{"compound": "CsCuNpSe3", "space_group": "Cmcm", "method": "r²SCAN+rVV10", "distance to the next valence band of its spin [eV]": 0.02}
{"compound": "C4H6O6", "space_group": "P-1", "method": "r²SCAN+rVV10", "volume [Å³/atom]": 8.0, "experiment": "volume = 8.67 Å³/atom (293 K, diffraction)"}
{"compound": "antiperovskite Mn3RhN", "space_group": "Pm-3m", "method": "r2SCAN meta-GGA", "net magnetic moment [μB/atom]": 0.00}
{"compound": "SrZn2N2", "space_group": "P63/mmc", "method": "HSE06 hybrid DFT", "formation energy [eV/atom]": -0.27}
{"compound": "Cd1 Cu2 S2 Se2 Sn1", "space_group": "C2", "system": "N incorporated on the S sublattice (N(S)), under the most favorable growth conditions for the defect", "method": "r²SCAN with HSE06 band edges", "formation energy with Fermi level at valence band top (charge 0) [eV]": 3.27, "formation energy with Fermi level at valence band top (charge -1) [eV]": 3.36}
{"compound": "Sr3Ti2O7 (001) [I4/mmm]/MgO (100) [Fm-3m] junction", "method": "r²SCAN+rVV10", "work of separation [J/m²]": 0.57, "shortest distance across [Å]": 2.19, "interface dipole [eV]": -0.99}
{"compound": "V2OF4", "space_group": "C2/c", "method": "r²SCAN+U", "mean phonon frequency (V) [cm-1]": 304, "mean phonon frequency (O) [cm-1]": 390, "mean phonon frequency (F) [cm-1]": 307}
{"compound": "a-As10Ge24Se8Te58", "method": "r²SCAN+rVV10", "remark": "a learned potential made the glass; this method failed its lab check; its conductivities tend to be low", "Allen-Feldman thermal conductivity (100 K) [W/(m K)]": 0.117, "Allen-Feldman thermal conductivity (150 K) [W/(m K)]": 0.121, "Allen-Feldman thermal conductivity (200 K) [W/(m K)]": 0.123, "Allen-Feldman thermal conductivity (250 K) [W/(m K)]": 0.124, "Allen-Feldman thermal conductivity (400 K) [W/(m K)]": 0.125, "Allen-Feldman thermal conductivity (500 K) [W/(m K)]": 0.125}
{"compound": "K4 S6 Si1 Sn1", "space_group": "P1", "method": "r²SCAN+rVV10 shifted to the HSE06 gap", "refractive index at long wavelengths": 1.96, "electronic permittivity": 3.83, "refractive index at 589 nm": 2.02, "birefringence at long wavelengths": 0.116, "birefringence at 589 nm": 0.136, "Abbe number": 20}
{"compound": "Zr-Cu-Al compound Zr3Cu2Al7", "space_group": "R-3m", "method": "r2SCAN meta-GGA", "mean Bader charge (Zr) [e]": 1.13, "mean Bader charge (Cu) [e]": -2.35, "mean Bader charge (Al) [e]": 0.19}
{"compound": "GaSnO(BO3)", "space_group": "Pnma", "method": "r2SCAN meta-GGA", "highest phonon frequency [cm-1]": 1347, "mean phonon frequency [cm-1]": 467, "Debye temperature of the mean phonon frequency [K]": 896, "widest phonon gap [cm-1]": 258, "zero point energy [meV/atom]": 86.9, "isochoric specific heat at 298 K [J/(g K)]": 0.449}
{"compound": "Y-Ni-Sn compound Y2Ni4Sn3", "space_group": "Cmce", "method": "r2SCAN meta-GGA", "reflectance (450 nm) [%]": 45, "reflectance (550 nm) [%]": 46, "reflectance (633 nm) [%]": 49, "reflectance (650 nm) [%]": 50}
{"compound": "Pb2OBrF", "space_group": "Cmme", "method": "r2SCAN meta-GGA", "energy above hull [meV/atom]": 0.0, "cohesive energy [eV/atom]": 3.82, "density [g/cm³]": 7.96, "formation energy with spin-orbit coupling [eV/atom]": -1.565}
{"compound": "HfSnO4 (hafnium tin oxide)", "space_group": "Cmmm", "system": "temperature: 300", "method": "r2SCAN meta-GGA", "lattice thermal conductivity in its best direction at 300 K by the Boltzmann equation in r2SCAN [W/(m K)]": 46.45, "mean lattice thermal conductivity with one isotope of each element at 300 K by the Boltzmann equation in r2SCAN [W/(m K)]": 33.49, "share of the heat-carrying phonons' scattering that is by four-phonon collisions at 300 K by the Boltzmann equation in r2SCAN [%]": 3.8, "free path beyond which half of the heat is carried at 300 K by the Boltzmann equation in r2SCAN [nm]": 74.9, "lattice thermal conductivity along a at 300 K by the Boltzmann equation in r2SCAN [W/(m K)]": 25.25, "lattice thermal conductivity along b at 300 K by the Boltzmann equation in r2SCAN [W/(m K)]": 26.90}
{"compound": "B1 Mo1 O3", "space_group": "P6322", "method": "Boltzmann equation in r²SCAN+U", "remark": "without scattering by spins", "ratio of the best direction's lattice thermal conductivity to the worst's at 300 K by the Boltzmann equation in r2SCAN+U": 1.11, "lattice thermal conductivity in r2SCAN+U at 300 K in the worst direction [W/(m K)]": 26.9, "mean lattice thermal conductivity at 300 K by the Boltzmann equation in r2SCAN+U [W/(m K)]": 27.89}
{"compound": "Ra2AcRuO6 (radium actinium ruthenium oxide)", "space_group": "R-3", "method": "r2SCAN meta-GGA", "electron density of states mass [m_e]": 1.5, "effective density of conduction states at 300 K [per cm³]": 4.7e+19, "distance to the next conduction band of its spin [eV]": 0.39, "hole mass [m_e]": 3.6, "hole density of states mass [m_e]": 4.3, "effective density of valence states at 300 K [per cm³]": 2.2e+20}